Simulation summary

Ba3Fe2SnO9 (P-3m1)
functional: r2SCAN+U
D(EF): 0.18 per eV per atom

ZrW2O8 (C2/m)
functional: r2SCAN+rVV10
splitting of the top two valence bands: 0.15 eV

monoclinic NiP2 (C2/c), electrons
functional: r2SCAN+SOC
remark: The undoped crystal's own electrons and holes change the coefficient by 10 μV/K or more up to 10¹⁸ per cm³ at 600 K and up to 10¹⁹ at 900 K, and the second set's often at heavier doping and lower temperature too. Those values hang on the gap, and on giving electrons and holes the same relaxation time. r2SCAN usually makes a gap too narrow
Seebeck coefficient at 300 K and a carrier concentration of 1e+18 cm⁻³: -409 μV/K
Seebeck coefficient at 300 K and a carrier concentration of 1e+19 cm⁻³: -221 μV/K
Seebeck coefficient at 300 K and a carrier concentration of 1e+20 cm⁻³: -84 μV/K
Seebeck coefficient at 300 K and a carrier concentration of 1e+21 cm⁻³: -49 μV/K

NiRhIn2 (P4/mmm)
functional: DFT-r2SCAN
principal component of the electric field gradient at the indium site: -1.04 ×10²¹ V/m²
EFG asymmetry (In): 0.00
magnitude of the In quadrupole coupling constant: 19.3 MHz
highest pure quadrupole resonance frequency of indium: 3.22 MHz

AgSc5Se8 (F-43m, cubic), at a temperature of 600 K
functional: r2SCAN+rVV10
phonon frequency below which 50% of the heat is carried: 28 cm-1
phonon frequency below which 90% of the heat is carried: 106 cm-1

CaNb2O6 (Pbcn)
functional: RPBE
E_form: -2.71 eV/atom
measured: formation enthalpy -2664 kJ/mol (powder, 298.15 K)

C40 CrSi2 (P6222), +3% uniaxial strain along [11-20]
functional: DFT-r2SCAN
energy relative to the unstrained structure: 12.59 meV/atom
uniaxial tensile stress (negative in compression): 11.24 GPa

TaNbCu3Al3 (P4mm, tetragonal)
functional: DFT-PBEsol
cell volume per atom: 14.5 Å3/atom

AgZn2MnS4 (I-42m, tetragonal)
functional: DFT-r2SCAN
product of resistivity and electron mean free path along the least favourable axis: 59.9 ×10⁻¹⁶ Ω m²
transport spin polarisation: 100 %

Zr3Al2 (P42/mnm), (100) surface, 7.6 Å film
functional: DFT-r2SCAN
γ_surf: 2.01 J/m2

HfVFe4 (F-43m, cubic)
functional: DFT-r2SCAN
plasma energy ħω_p: 3.73 eV
square root of the mean-square Fermi velocity: 3.00 ×10⁵ m/s
ρ0λ product: 12.1 ×10⁻¹⁶ Ω m²
transport spin polarisation: 39 %

Ge2BiO3 (C2/m)
functional: DFT (LDA)
remark: doubtful: it includes the strain energy of another functional's geometry
E_form: -1.26 eV/atom

Ba2V3O9 (P2_1, monoclinic), -0.5% (001) biaxial strain
functional: BEEF-vdW
largest atomic spin magnetic moment: 0.936 Bohr magnetons

La2VO5 (Pnma, orthorhombic)
functional: r2SCAN+U
remark: the magnetic order is undecided
magnetic moment: 0.00 Bohr magnetons per atom

Pt9AgZn2 (P4/mmm)
functional: DFT-r2SCAN
product of resistivity and electron mean free path along the least favourable axis: 9.90 ×10⁻¹⁶ Ω m²

gallium monosulfide (GaS) (R-3m, rhombohedral), under uniaxial strain of -0.5% in the [0001] direction
functional: rev-vdW-DF2
remark: without LO-TO splitting
highest-frequency Γ mode without LO–TO splitting: 354 cm-1
measured: GaS (3R rhombohedral R-3m): highest zone-centre phonon 362 cm⁻¹ (film, Raman)

Pa2O4F (R-3m, rhombohedral)
functional: DFT-r2SCAN
plasma energy ħω_p: 1.34 eV
square root of the mean-square Fermi velocity: 1.60 ×10⁵ m/s
ρ0λ product: 45.5 ×10⁻¹⁶ Ω m²
smallest principal plasma frequency: 0.22 eV
plasma frequency along the direction where it is highest: 1.64 eV
best-axis ρλ: 30.7 ×10⁻¹⁶ Ω m²

Ba3NiSb2O9 (P-3m1, trigonal)
functional: r2SCAN+U
G-modulus: 87.8 GPa
Young's modulus (Y): 218 GPa
lateral contraction ratio ν: 0.24
mass per unit volume: 6.99 g/cm³
bulk modulus: 141 GPa
universal elastic anisotropy (AU): 0.15
measured: Ba3NiSb2O9 (hexagonal elpasolite, P63mc): density 6.64 g/cm³

Mg16GeTe18 (P3), pH: 7
functional: a Pourbaix diagram (r2SCAN+rVV10, with tabulated energies of ions and oxides)
Pourbaix decomposition energy at pH 7 and 1.23 V: 4.11 eV/atom
fraction of atoms, not counting oxygen and hydrogen, that pass into solution or the gas phase at pH 7 and a potential of 1.23 V: 100 %
Pilling–Bedworth ratio for the O-containing solids formed at pH 7 and 1.23 V: 0.0

Ba2Sc2O5 (Pnma)
functional: DFT-r2SCAN
electron band mass: 0.74 mₑ

Gd3InO6 (Cmc21), at 300 K
functional: DFT-r2SCAN
κL: 4.2 W m⁻¹ K⁻¹
κ_lat without phonon-isotope scattering: 4.2 W m⁻¹ K⁻¹
lattice thermal conductivity of a polycrystal with 100 nm grains: 2.7 W m⁻¹ K⁻¹
lattice thermal diffusivity: 1.8 mm²/s
volumetric specific heat at constant volume: 2.37 MJ/(m³ K)
specific-heat-weighted anharmonic phonon linewidth in percent of frequency: 2.2

PdGeTeS2 (C2/m)
functional: r2SCAN+rVV10
average on-site force constant of Pd: 167 N/m
average on-site force constant of Ge: 221 N/m
average on-site force constant of Te: 148 N/m
average on-site force constant of S: 143 N/m

RbBiS2 (R3m, rhombohedral)
functional: r2SCAN+rVV10
formation energy relative to the convex hull: 16 meV/atom
atomisation energy per atom: 3.30 eV/atom
mass per unit volume: 5.24 g/cm³
formation enthalpy with spin-orbit coupling: -0.830 eV/atom

CaAu4Al8Si (P4mm), Ag substituting for Au (site 4 of 4), 1 in 8
functional: r2SCAN-L
remark: doubtful
mean density of states in a window of roughly ±0.4 eV centred on EF: 0.273 states/eV per atom